ScAuS₂ in R3m, no. 160 by HSE => theoretical band gap 1.51 eV
C16 NiZr₂ by r²SCAN => wavelength at the reflectance minimum 440 nm, reflectivity at the dip wavelength 52 %
Sn₄MgSc in I4/mcm, no. 140 by r²SCAN => formation energy from the elements -0.18 eV per atom
RuTiRhO₆ in P-31c, no. 163 by r²SCAN => largest on-site spin moment (sphere-integrated) 1.29 μB
half-Heusler PtTiGe in F-43m, no. 216, temperature: 900, carriers: holes, doping: 19 by r²SCAN => AMSET hole mobility along the second-best axis at 900 K 16 cm² V⁻¹ s⁻¹, polar optical phonon (POP) fraction of intrinsic hole scattering at 900 K 90 %, intrinsic hole–polar-phonon scattering rate at 900 K 69.4 per ps, hole mobility at p = 10¹⁹ cm⁻³ and 900 K (AMSET) 14 cm² V⁻¹ s⁻¹, electrical conductivity σ computed with AMSET for 10¹⁹ cm⁻³ hole doping at 900 K 23 S/cm, p-type PF_max (AMSET, best axis, 900 K) 52.3 μW/(cm K²)
Ca4Cu2Ga3 in C2/m by r²SCAN => Bader volume averaged over Ca sites 18.7 Å³, Bader volume averaged over Cu sites 22.9 Å³, Bader volume averaged over Ga sites 30.0 Å³
BiCa₂ in I4/mmm, no. 139, conduction-band electrons by HSE06 + SOC => (PF/τ)_max (900 K, abs(S) ≥ 100 μV/K) 24 ×10¹⁰ W/(m K² s)
MnCu₂BaBr₈ in C2/m, no. 12 by HSE => theoretical smallest valence-to-conduction band separation at the same k-point 1.09 eV
BaAg2GaGe in P4/nmm, (100) surface, 6.8 Å film by HSEsol => theoretical band gap 0.00 eV
(101)-oriented La₂LiHO₃ surface in Immm, no. 71, top layer half a plane of LiO, then O, from the bulk band edges by r²SCAN => CBM depth below vacuum 2.26 eV
Re2P in Pnma by revPBE+D3 => volume 13.3 Å³ per atom; vs expt.: volume 13.62 Å³/atom (diffraction)
PtSe in R-3m, no. 166 by r2SCAN+rVV10 => wavelength at the reflectance minimum 650 nm, reflectivity at the dip wavelength 48 %